Calculated properties

Crystal  Symmetry  System  Theory  Electronic heat capacity coefficient γ [mJ/(mol K²)]  experimental value
CrHfWN3  P3m1  on the lattice of CrTiWN3  PBEsol+DMFT  9.018  -
TiGaB  P-6m2  -1% biaxial strain in the (0001) plane  PBEsol+DMFT  0.768  -
ZrMo4Se10  P-3m1  -  PBEsol+DMFT  14.78  -
VSe2  Pnma  on the lattice of HfSe2  PBEsol+DMFT  30.36  -
RhLiTe$_2$  P-3m1, #164  -  PBEsol+DMFT  2.572  -
Pd$_3$Ni$_3$Ta$_2$Mg$_4$  P4/mmm, #123  on the lattice of Mg4Ta2Pd3Pt3  PBEsol+DMFT  18.07  -
Pd$_3$Co  P4/nmm, #129  -  PBEsol+DMFT  72.60  -
Cu$_6$Ni$_5$Rh (001) surface  P2/m, #10  6.1 Å film  PBEsol+DMFT  180.7  -
Al$_5$Co$_2$  R-3m, #166  -  PBEsol+DMFT  17.311  -
AgCu$_2$Ru$_3$  P3m1, #156  -  PBEsol+DMFT  20.634  -
Pt$_3$Pd  I4/mmm, #139  -  PBEsol+DMFT  18.688  -
CuCo (10-11) surface  R-3m, #166  4.3 Å film  PBEsol+DMFT  37.12  -
RuCuZn2  P4/mmm  -  PBEsol+DMFT  4.460  -
Pd$_2$Li  Fd-3m, #227  -  PBEsol+DMFT  3.801  -
Nb$_2$ZrSi$_2$C$_5$  P3m1, #156  -  PBEsol+DMFT  10.44  -
InAuCo  P3m1, #156  -  PBEsol+DMFT  18.684  -
SrIrFeB2  I-4m2  -  PBEsol+DMFT  15.575  -
PtNbS$_2$Se$_2$  Pm, #6  -  PBEsol+DMFT  7.410  -
Co$_5$Fe (10-10) surface  P-3m1, #164  6.8 Å film  PBEsol+DMFT  108.42  -
FeV2S6  C2/m  -  PBEsol+DMFT  11.547  -
GaRh$_2$BaAs  I4mm, #107  -  PBEsol+DMFT  3.560  -
Co$_4$MoHf$_5$  P4/mmm, #123  +3% shear strain between [100] and [001]  PBEsol+DMFT  42.98  -
NiCuSn4  P4/mmm  +3.6% shear strain between [110] and [001]  PBEsol+DMFT  4.884  -
NiSe$_2$  P-3m1, #164  +2.4% biaxial strain in the (0001) plane, other dimensions held  PBEsol+DMFT  3.738  unstrained NiSe2 (Pa-3): Sommerfeld coefficient = 8.49 mJ/(mol K²) (by heat capacity)